At the r2SCAN+rVV10 level, triclinic (NH4)2Mo4O13 shows a cell volume per atom of 10.7 Å^3/atom. As measured, it has a volume of 10.98 Å³/atom (295 K, diffraction).

At the HISS level, In2 Nb5 V1 (I4/mmm, #139) shows a cell volume per atom of 18.0 Å^3/atom.